Calculated properties

CsVTeO6 (#46); DFT (r2SCAN); volume: 14.3 Å³/atom
VNbCN (#156); DFT (r2SCAN); volume: 9.8 Å³/atom
Cr2MoO6 (#136); r2SCAN+U; volume: 10.3 Å³/atom
delafossite CuInO2 (#166); TPSS; volume: 14.0 Å³/atom; vs expt.: volume 13.60 Å³/atom (diffraction)
ClF3 (#1); r2SCAN+rVV10; volume: 15.6 Å³/atom; vs expt.: ClF3 (P21/c): volume 16.09 Å³/atom (diffraction)
Tm3YC2O2 (#160); DFT (r2SCAN); volume: 14.6 Å³/atom
Al2MnNi (#123); DFT-PBE; volume: 12.6 Å³/atom
rock-salt SrO, P = 6 GPa; DFT (LDA); volume: 15.4 Å³/atom; vs expt.: SrO (Fm-3m) at ambient pressure: volume 14.99 Å³/atom (diffraction)